ZrGeF$_6$ (space group Fm$\bar{3}$m, no. 225) was studied in HSE06, where its clamped-ion dielectric permittivity ε(∞) equals 2.27, its refractive index n equals 1.51, its birefringence equals 0.000, its optical reflectivity at photon energies below E$_g$ equals 0.041 and its optical polarizability equals 10.9 Å³ per formula unit.
Within PBEsol, K2NiF4-type K$_2$CoF$_4$ (space group I4/mmm, no. 139) is found to have a calculated energy gap of 0.00 eV.
Within r²SCAN, Ti3MnRh2Ga3 (space group P-62m) is found to have a volume of 14.4 Å³/atom.
Within r²SCAN, the barium strontium rhodium oxide BaSr$_2$RhO$_5$ (space group Immm, no. 71) is found to have a percent change in lattice parameter a per 1% change in volume of 0.28, a relative change in lattice constant b (%) for a volume expansion of 1% of 0.40 and a Δc/c (%) per 1% ΔV/V of 0.32.
Within r²SCAN, the interface between Ta$_2$O$_5$ and GaAs (remark: a learned potential made the glass; this method failed its lab check) is found to have a volumetric mass density of the gate dielectric of 6.855 g/cm3 and an optical dielectric constant of the insulator of 3.909.
Within HSE06, the cadmium zinc oxide CdZnO$_2$ (space group P2$_1$, no. 4) is found to have a calculated minimum vertical gap between the valence and conduction bands of 1.40 eV and a calculated SOC-corrected band gap of 1.39 eV.
Within PBEsol+DMFT at 600 K with a fixed double counting, Ti2MnNiSi2 (space group Pmn21) (double counting: fixed, bands: pbesol, kelvin: 600) is found to have a relative DMFT spectral weight of the magnetic ions at the poorer gap edge (taken as 0 for no gap or a gap set by a wide band) of 0.00 %.
ScAuOSe (space group Cmme, no. 67) was studied in rMS-RPBEl (remark: doubtful: it includes the strain energy of another functional's geometry), where its formation energy equals -1.65 eV per atom.
Within HSEsol, Pt$_{Pd}$ in Y-Ir-Pd compound Y$_3$Ir$_2$Pd (space group C2/m, no. 12) (1 out of 4) is found to have an average DOS within approximately ±0.4 eV of the Fermi level of 0.335 states/eV per atom.
the potassium iron neptunium oxide K$_2$Fe$_2$NpO$_6$ (space group Cm, no. 8) was studied in r2SCAN+U shifted to the HSE06 gap, where its calculated onset energy in excess of the band gap E$_g$ equals 0.03 eV, its direct-transition absorption onset at α = 10 × 10⁴ cm⁻¹ equals 2.28 eV, its direct absorption coefficient at 589 nm equals 3.2 per μm and its limiting efficiency of a 0.5-micrometre-thick solar cell based on the direct absorption spectrum equals 20.2 %.
Within r²SCAN, La3Ru2In2 (space group Pnma) is found to have a resistivity × MFP, worst axis of 85.8 ×10⁻¹⁶ Ω m².
Within rev-vdW-DF2, kagome-staircase Ni$_3$V$_2$O$_8$ is found to have a B$_0$ of 138 GPa. Measurements on it find a bulk modulus of 143 GPa (powder, high-pressure X-ray diffraction to 7.6 GPa).
Cr$_{Na}$ in sodium gold antimonide Na$_2$AuSb (space group Cmcm, no. 63) was studied in HSE06, where its (+1/0) CTL above the VBM equals 0.15 eV and its (+1/0) CTL below the CBM equals 0.52 eV.
the Ag-Au-Sn compound AgAu$_5$Sn$_6$ (space group C2/m, no. 12) was studied in r²SCAN, where its volume-specific absorption cross-section σ$_{abs}$/V of a small sphere in H₂O (400–700 nm) equals 11 μm²/μm³ and its volume-specific absorption cross-section σ$_{abs}$/V of a small sphere in H₂O (700–1350 nm) equals 1.4 μm²/μm³.
Within r²SCAN, the strontium platinum gold silicide Sr$_2$Pt$_4$AuSi$_3$ (space group P$\bar{4}$m2, no. 115) is found to have a wavelength of the reflectance dip of 520 nm and a reflectivity at the bottom of the spectral dip of 46 %.
Within HSE06, KDy(SeO$_4$)$_2$ (space group P$\bar{3}$, no. 147) (remark: 4f levels left out) is found to have a calculated minimum vertical gap between the valence and conduction bands of 6.09 eV.